We ran DFT (PBEsol) on AlRh4Mg2Si in P4/mmm, tetragonal and found that its formation energy is -0.83 eV atom⁻¹.

When Fe2ThSiC in Cmcm, orthorhombic is calculated with DFT (r2SCAN) (remark: metallic, and in good metals electrons carry most of the heat), the ratio of bulk modulus to shear modulus is 1.61, the longitudinal wave velocity is 5.55 km s⁻¹, the transverse speed of sound is 3.24 km s⁻¹, the mean sound velocity vm is 3.59 km s⁻¹, the θ_Debye is 435 K and the minimum lattice thermal conductivity κ_min is 1.1 W m-1 K-1.

We ran DFT (r2SCAN) on FeMn in C2/m, monoclinic and found that its ħω_p is 3.01 eV, its rms Fermi velocity ⟨v_F²⟩^(1/2) is 2.70 ×10⁵ m/s, its ρλ is 16.8 ×10⁻¹⁶ Ω m², its minimum unscreened plasma frequency is 2.63 eV, its maximum Drude plasma frequency is 3.20 eV and its product of resistivity and electron mean free path along the most favourable axis is 14.5 ×10⁻¹⁶ Ω m².

We ran DFT (r2SCAN) on NiAs-type TiSe and found that its Re εr at 633 nm wavelength is -1.4 and its imaginary part of the dielectric constant at a wavelength of 633 nm is 11.

When a (112) slab of ZnPt2LaSi in P4/nmm, tetragonal (terminated by Si over Pt) is calculated with DFT (r2SCAN), the Si surface-atom displacement along the outward normal, referenced to the slab center is -0.06 Å.

We ran DFT (r2SCAN) on Zn2AgMg4 in R-3m, rhombohedral and found that its 450 nm reflectance is 76 %, its 550 nm reflectance is 76 %, its 633 nm reflectance is 71 % and its 650 nm reflectance is 69 %.

We ran hybrid DFT (HSE06) on Ca on Zr's site next to Ge on Zr's site in monoclinic ZrO2 in P21/c and found that its binding energy Eb (EF at midgap, isolated defects minus complex) is 0.43 eV and its binding energy Eb (EF at the CBM, isolated defects minus complex) is -0.45 eV.

We ran DFT (r2SCAN) on PdY2Si in Amm2, orthorhombic and found that its electronic density of states near the Fermi level (within about 0.2 eV) is 0.491 states/eV per atom, its ⟨vF⟩ is 3.382 10⁵ m/s, its directionally averaged bare plasma frequency is 2.635 eV and its product of resistivity and electron mean free path, averaged over directions is 27.89 10⁻¹⁶ Ω m².

When Mn3B7O13Br in F-43c, cubic is calculated with hybrid DFT (HSE06), the largest sphere-integrated Mn moment magnitude is 4.22 μB.

We ran DD-RSH-CAM on the H_i defect in Mg2Ge3O8 in C2/m, monoclinic (remark: further charges may be stable) and found that its (1-/1+) defect level above the top of the valence band is 6.39 eV and its (1-/1+) defect level below the bottom of the conduction band is 0.82 eV.

When BaBiO(AsO4) in P-1 (at 600 K) is calculated with DFT (r2SCAN), the κph is 1.3 W m-1 K-1, the κL (isotopically pure) is 1.3 W m-1 K-1, the κL at 100 nm grain size is 1.2 W m-1 K-1, the thermal diffusivity α (lattice only) is 0.59 mm²/s, the CV/V is 2.23 MJ/(m³ K) and the mode-heat-capacity-weighted average anharmonic linewidth as a percentage of frequency is 6.6.

We ran DFT (r2SCAN) on monoclinic Tb2O3 (remark: without LO-TO splitting) and found that its highest Γ-point phonon frequency is 614 cm^-1. Measurements on Tb2O3 (Ia-3) find a highest zone-centre phonon of 576 cm⁻¹ (at room temperature, by Raman scattering, on fragments of single crystals).

We ran hybrid DFT (HSE06) on La on Ga's site in amorphous Ga2O3 (remark: this method failed its lab check; a learned potential made the glass; the carrier often lies away from the defect) and found that its standard deviation over sites of the +1/0 transition level above the valence band edge is 0.24 eV.

When CdHg5Te6 in P3m1 (-0.8% uniaxial strain along [0001]) is calculated with Stillinger-Weber (force field), the cell volume per atom is 33.6 Å^3/atom.

When SrLaI5 in C2/c is calculated with DFT (r2SCAN), the cell volume per atom is 39.8 Å^3/atom.

We ran DFT (r2SCAN) on HgVS2 in Pmc21 and found that its calculated energy band gap is 0.00 eV.

When Y6As2SbBi3 in C2/m (-1.5% uniaxial strain along [100]) is calculated with DFT (r2SCAN), the cell volume per atom is 28.6 Å^3/atom.

When PbB4O7 in Pmn21, orthorhombic is calculated with DFT (r2SCAN), the maximum thickness-shear-mode (TSM) coupling coefficient k² is 1.4 %, the highest e31,f under substrate clamping is 0.98 C m⁻² and the highest piezoelectric harvester figure of merit is 7.5 GPa.

We ran DFT (r2SCAN) on a (10-11) slab of CuGePSe in R3m, rhombohedral (terminated by a half layer of Ge over Se) and found that its electron work function is 5.50 eV.

When Rb3Sb2I6Cl3 in P-3m1, trigonal is calculated with r2SCAN+rVV10, the cell volume per atom is 39.8 Å^3/atom.

When Fe2MoSi in P4/mmm is calculated with r2SCAN+SOC, the MAE per unit volume is 1.33 MJ/m³ and the magnetocrystalline energy is 0.21 meV per magnetic atom.

When a (11-1) slab of clinopyroxene InNaGe2O6 (terminated by NaO over Ge) is calculated with DFT (r2SCAN), the Na surface-atom displacement along the outward normal, referenced to the slab center is -0.29 Å and the O surface-atom displacement along the outward normal, referenced to the slab center is -0.09 Å.

We ran hybrid DFT (HSE06) on TaTi3C2As2 in P3m1, trigonal (remark: doubtful: it includes the strain energy of another functional's geometry) and found that its formation energy is -0.99 eV atom⁻¹.

When a (010) slab of ZnCaAs in C2/m, monoclinic (6.3 Å thin film) is calculated with HSE12s, the surface ionization potential is 3.63 eV.

When F-43m BAs(111)B on Fd-3m Ge(111) is calculated with r2SCAN+rVV10 with HSE06 band edges, the VBO (BAs relative to Ge) is -0.503 eV and the CBO (BAs relative to Ge) is 0.580 eV.

We ran r2SCAN+rVV10 on C18H16N2S4 in P21/c, monoclinic and found that its energy above the ground-state hull is 171 meV atom⁻¹, its E_coh is 4.95 eV atom⁻¹ and its volumetric mass density is 1.58 g/cm^3.

We ran DFT (r2SCAN) on IrTiSi in Pnma, orthorhombic and found that its modulus of rigidity is 112 GPa, its Young's modulus is 288 GPa, its Poisson coefficient is 0.29, its volumetric mass density is 10.3 g/cm^3, its inverse volume compressibility is 224 GPa and its AU is 0.09.

We ran hybrid DFT (HSE06) on the (100) surface of CaPtAl in P4/nmm (8.4 Å film) and found that its electronic density of states near the Fermi level (within about 0.2 eV) is 0.283 states/eV per atom.

We ran hybrid DFT (HSE06) on the Ge_In defect (5-fold site) in In3Cs in I-4m2, tetragonal (5.56% Ge doping) and found that its calculated gap between the highest occupied and lowest unoccupied levels is 0.000 eV.

When Ba3Ag9Zn2 in Immm is calculated with DFT (r2SCAN), the electron occupation of the 5p subshell per barium atom is 6.0, the barycentre of the filled part of the Ba 5p band referenced to the Fermi energy is -14.19 eV, the electron occupation of the 4d subshell per silver atom is 9.9, the barycentre of the filled part of the Ag 4d band referenced to the Fermi energy is -4.95 eV, the electron occupation of the 3d subshell per zinc atom is 10 and the barycentre of the filled part of the Zn 3d band referenced to the Fermi energy is -7.64 eV.

We ran DFT (r2SCAN) on Ni2MnMg3 in Fd-3m, cubic and found that its √⟨u²⟩ per Cartesian component for Mg at 0 K is 0.058 Å, its √⟨u²⟩ per Cartesian component for Mn at 0 K is 0.042 Å and its √⟨u²⟩ per Cartesian component for Ni at 0 K is 0.043 Å.

When a neutral Al-on-Mo antisite (next to 12 Al) in WMo3Cu2Al10 in Cmmm (32-atom cell, from the pure elements) is calculated with DFT (PBEsol), the ΔEf is 2.13 eV.